DFT results

formula	space group	case	functional	remark	result	expt.
triclinic C4H12F4O2Se2Sn2	P-1, triclinic	at 4 GPa	B1WC	-	theoretical direct gap Eg,dir 4.766 eV	-
monoclinic Fe4YbBaO7	P2_1, monoclinic	-	r²SCAN+U shifted to the HSE06 gap	-	long-wavelength limit of the optical refractive index n∞ 2.13; ion-clamped dielectric constant 4.53; refractive index at a wavelength of 589 nm 2.85; zero-frequency electronic birefringence Δn(0) 0.237; optical birefringence at 589 nm 1.032; direct absorption onset at α = 1 μm⁻¹ 2.25 eV	-
hexagonal Cm6NiSbAs	P-6, hexagonal	-	r2SCAN meta-GGA	-	mass density 11.91 g cm⁻³; decomposition energy (negative if stable) 33 meV/atom; atomisation energy per atom 4.34 eV per atom; DOS at EF 0.61 per eV per atom	-
rhombohedral ZrLa4	R-3m, rhombohedral	at 2 GPa	DFT (PBEsol)	-	DOS near EF (about ±0.2 eV) 1.510 states/eV per atom	-
tetragonal ZnRuCo2C	P4/mmm, tetragonal	-	HSE06 hybrid DFT	-	theoretical Eg 0.00 eV	-
rock-salt holmium monosulfide	-	-	r2SCAN meta-GGA	-	⟨ε2^inter⟩ (800–2500 nm) 1.9	-
monoclinic Ga2SeS2	Cc, monoclinic	-	r2SCAN meta-GGA	-	electric field gradient Vzz at Se -18.0 ×10²¹ V/m²; η of the EFG at Se 0.23	-
BaRuB	P4/nmm	-	r²SCAN+rVV10	-	η of the EFG at B 0.00	-
monoclinic Ca2MnO7P	Cm, monoclinic	-	r²SCAN+U	-	TMF 4.2 K; Curie–Weiss temperature -1.9 K; energy width of the spin-wave spectrum 1.4 meV; spin-wave velocity vsw (maximum) 0.69 km s⁻¹; slowest spin-wave velocity vsw 0.05 km s⁻¹	-
Pr2Ge2O7	P1	-	r²SCAN shifted to the HSE06 gap	-	long-wavelength limit of the optical refractive index n∞ 1.86; ion-clamped dielectric constant 3.45; refractive index at a wavelength of 589 nm 1.88; zero-frequency electronic birefringence Δn(0) 0.033; optical birefringence at 589 nm 0.035; Abbe value 48	-
orthorhombic Al3Ru4Nb	Cmmm, orthorhombic	-	DFT (PBEsol)	-	volume per atom 13.8 Å^3/atom	-
cubic Cr4Cu3AgO12	Im-3, cubic	-	r²SCAN+U	-	formation energy -1.50 eV per atom	-
trigonal TiZr3Sb2As2	P3m1, trigonal	Zr-site Ta (site 2 of 3), 1/12 substitution	r²SCAN+SOC	-	DOS near EF (about ±0.4 eV) 0.360 states/eV per atom	-
orthorhombic Zn4NiZr	Pmma, orthorhombic	-	r2SCAN meta-GGA	-	volume per atom 14.8 Å^3/atom	-
tetragonal ZnTiZr2	P4/mmm, tetragonal	-	r2SCAN meta-GGA	-	modulus of rigidity 47.7 GPa; modulus of elasticity in tension 123 GPa; Poisson's ratio ν 0.29; mass density 6.41 g cm⁻³; modulus of hydrostatic compression 96.4 GPa; Ranganathan–Ostoja-Starzewski anisotropy index 0.55	-
rhombohedral InYSe2	R-3m, rhombohedral	temperature: 600, bands: hse06, carriers: holes, doping: 19	r²SCAN's bands fitted to HSE06's (with spin-orbit coupling)	-	band-gap energy of the bands employed, from HSE06 with spin-orbit coupling (SOC) 1.15 eV	-
cubic Au4NiY	F-43m, cubic	-	PBEsol+DMFT	-	largest long-lived d-shell local moment in the paramagnetic state 0.662 μ_B; max. instantaneous d moment 1.010 μ_B	-
BeGeN2	I-42d	Ge vacancy	HSE06 hybrid DFT	-	(3-/4-) transition level above the valence band 3.67 eV; (3-/4-) transition level below the conduction band 0.79 eV	-
tetragonal CaCoCH	P4/nmm, tetragonal	-	r2SCAN meta-GGA	-	theoretical Eg 0.00 eV	-
Mg2TeS	Cm	-	TASK	-	electron band mass 0.40 m_0	-
hexagonal Sn6Mn6Sc	P6/mmm, hexagonal	isolated Cu impurity	r2SCAN meta-GGA	it replaces Mn	solution energy at the solubility limit 0.68 eV; volume change -1.3 Å³ per solute atom	-
hexagonal Mn4TaTi	P6_3mc, hexagonal	double counting: fixed, bands: r2scan, kelvin: 600	r²SCAN+DMFT at 600 K with a fixed double counting	-	relative DMFT spectral weight of the magnetic ions at the poorer gap edge (taken as 0 for no gap or a gap set by a wide band) 0.00 %	-
tetragonal MoCrTa2	P4/mmm, tetragonal	-	RPA@r²SCAN	-	formation energy -0.09 eV per atom	-
tetragonal Be4HgTe5	I-4, tetragonal	-	r²SCAN+rVV10	-	volume per atom 24.4 Å^3/atom	-
monoclinic discandium trisulfide	C2/c, monoclinic	-	r²SCAN+SOC	-	intrinsic carrier concentration ni at T = 600 K 1.3e+14 cm^-3; intrinsic carrier concentration ni at T = 900 K 2.9e+16 cm^-3	-
GeSe1.5S0.5	Fdd2, orthorhombic	randomly mixed alloy	HSE06 hybrid DFT	-	theoretical band-gap energy (incl. SOC) 2.62 eV; theoretical direct band gap 2.77 eV; theoretical Eg bowing factor 0.68 eV	-
Ti2NbHfSi4	Pmmm	-	HSE06 hybrid DFT	-	DOS near EF (about ±0.2 eV) 0.393 states/eV per atom	-
Ni5SnS2	I4/mmm	-	r²SCAN+rVV10	-	DOS at the Fermi level 0.41 per eV per atom	-
triclinic FeAuFBr3	P1, triclinic	-	HSE06+D3	-	mass density 4.511 g cm⁻³; mean distance to the closest neighbouring atom 2.186 Å; cell length a 5.366 Å; lattice parameter b 6.420 Å; unit-cell edge length c 6.855 Å; mean first-shell distance ⟨R⟩ for the F site 1.773 Å	-
triclinic C5H4N2O3S2	P-1, triclinic	at 2 GPa	r²SCAN+D3(BJ)	doubtful: the cell isn't fully relaxed	volume per atom 9.9 Å^3/atom	C5H4N2O3S2 (P-1) at ambient pressure: volume = 11.38 Å³/atom (293 K, diffraction)
NiAs-type magnesium telluride	-	Te interstitial	DD-RSH-CAM	further charges may be stable	(2+/0) transition level above the valence band 0.15 eV; (2+/0) transition level below the conduction band 1.52 eV	-
orthorhombic yttrium orthoscandate	Ibca, orthorhombic	Y interstitial	r²SCAN with HSE06 band edges	-	unpaired electron count at charge +3 0.00; unpaired electron count at charge +2 1; unpaired electron count at charge +1 0.00; unpaired electron count at charge 0 1; unpaired electron count at charge -1 2; unpaired electron count at charge -2 1	-